Computed values

Li2IrPd (space group R-3m) / PBEsol / bulk resistivity at room temperature: 7.4 μΩ·cm
tetragonal NbTaC2 (space group P4/nmm) / PBEsol / bulk resistivity at room temperature: 17.8 μΩ·cm
cubic AuIn2 (space group Fm-3m), uniaxial [110] strain of +2%, laterally clamped / PBEsol / bulk resistivity at room temperature: 8.2 μΩ·cm; vs measured: unstrained AuIn2 (Fm-3m): resistivity 6.3 μΩ cm (273 K)
tetragonal LaCo2B2 (space group I4/mmm), +1% uniaxial deformation along [001] / PBEsol / bulk resistivity at room temperature: 21.2 μΩ·cm; vs measured: unstrained LaCo2B2 (I4/mmm): resistivity 70 μΩ cm (polycrystal, 300 K, DC four-probe)
hexagonal TaMo2N3 (space group P-62m) / PBEsol / bulk resistivity at room temperature: 23.3 μΩ·cm
hexagonal YAuSn (space group P63mc), in the unit cell of YAuGe / PBEsol (remark: doubtful) / bulk resistivity at room temperature: 40.2 μΩ·cm
hexagonal Mg3CuAl3Si2 (space group P-62m) / r2SCAN / bulk resistivity at room temperature: 19.9 μΩ·cm
rock-salt HfC (space group Fm-3m) / r2SCAN / bulk resistivity at room temperature: 13.1 μΩ·cm; vs measured: resistivity 39 μΩ cm (298 K)
211 MAX phase Nb2AlC / PBEsol / bulk resistivity at room temperature: 16.3 μΩ·cm; vs measured: resistivity 39 μΩ cm (295 K)
Zr2CB (space group P-3m1), on the lattice of Zr2CN / PBEsol / bulk resistivity at room temperature: 20.1 μΩ·cm
tetragonal LaRh2Si2 (space group I4/mmm) / PBEsol / bulk resistivity at room temperature: 27.4 μΩ·cm
rock-salt scandium monosulfide, at p = 8 GPa / PBEsol (remark: doubtful) / bulk resistivity at room temperature: 18.5 μΩ·cm; vs measured: ScS (Fm-3m) at ambient pressure: resistivity 20 μΩ cm (300 K)
PtOsO4 (space group Cmmm) / PBEsol / bulk resistivity at room temperature: 93.1 μΩ·cm
cubic tantalum metal (space group Im-3m), +3% (001) biaxial strain, out-of-plane dimension fixed / PBEsol / bulk resistivity at room temperature: 16.5 μΩ·cm; vs measured: unstrained Ta (bcc, Im-3m): resistivity 12.4 μΩ cm (293 K)
ZrN (space group Fm-3m), on the lattice of ZrC / r2SCAN / bulk resistivity at room temperature: 22.8 μΩ·cm; vs measured: unstrained ZrN (fcc, Fm-3m): resistivity 21 μΩ cm
tetragonal TaRhCoAl (space group P4mm) / r2SCAN / bulk resistivity at room temperature: 17.7 μΩ·cm